- rock-salt PbSe (Fm-3m): GGA-PBEsol shear modulus (Hill average) 29.49 GPa, Young's modulus (Hill average) 74.78 GPa, elastic constant C11 135.5 GPa, elastic constant C12 12.86 GPa, elastic constant C44 17.18 GPa, highest zone-centre vibration of the computed cell 91.70 cm⁻¹; vs experiment: shear modulus = 25.9 GPa (clausthalite), Young's modulus = 65.2 GPa (300 K, ultrasonic pulse-echo), C11 = 124 GPa (300 K), C12 = 19.8 GPa (rock salt, 195.8 K), C44 = 16 GPa (cubic)
- PtCu3 (Pm-3m), +1.2% uniaxial strain along [001]: MEAM (force field) (remark: without LO-TO splitting) highest zone-center phonon 201 cm⁻¹
- HfWC (hafnium tungsten carbide) (P3m1): r²SCAN resistivity times mean free path, ρλ (mean over directions) 56.03 10⁻¹⁶ Ω m², resistivity times mean free path, ρλ (in the basal plane) 56.68 10⁻¹⁶ Ω m², resistivity times mean free path, ρλ (along c) 54.76 10⁻¹⁶ Ω m², Poisson's ratio (Hill average) 0.281, longitudinal speed of sound in a polycrystal 5.321 km/s, transverse speed of sound in a polycrystal 2.935 km/s
- Th4Ge3 (thorium germanide) (R-3m): r²SCAN formation energy -0.66 eV per atom
- BeB2O4 (Cc): an optimally tuned hybrid (PBE-based) calculated excess of the least direct gap over the band gap, by the optimally tuned hybrid 0.08 eV, tuned share of exact exchange at short range 38.5 %, spread of the Wannier function that it's tuned on 0.77 Å²
- IrCu3H6 (P6322): r²SCAN magnetic moment 0.00 μB per atom
- GaAlAs2 (P3m1), +1.2% uniaxial strain along [0001]: PET-OMAD-S (machine-learned potential) energy relative to the unstrained cell 1.347 meV/atom, uniaxial stress, positive in tension 1.554 GPa
- 3R-InAgO2: GGA-PBEsol lattice constant a 3.275 Å, lattice constant c 18.83 Å, density 7.255 g/cm³, mean distance to the nearest neighbour 2.093 Å, shortest distance from O to its first shell of neighbours 2.066 Å, longest distance from O to its first shell of neighbours 2.174 Å; vs experiment: a = 3.277, c = 18.878 Å (diffraction)
- MoSiC2 (P-4m2): GGA-PBEsol lowest optical phonon at the zone centre (negative if imaginary) -47.63 cm⁻¹
- EuLi2SiS4 (I-42m): GGA-PBE density 3.31 g/cm³, energy above competing phases -20 meV/atom, cohesive energy 4.11 eV/atom
- PtSeS (P2_12_12_1): r2SCAN+rVV10 density 7.91 g/cm³, energy above competing phases 112 meV/atom, cohesive energy 4.30 eV/atom
- GeSiN2O (Cm): GGA-PBE static dielectric constant 6.9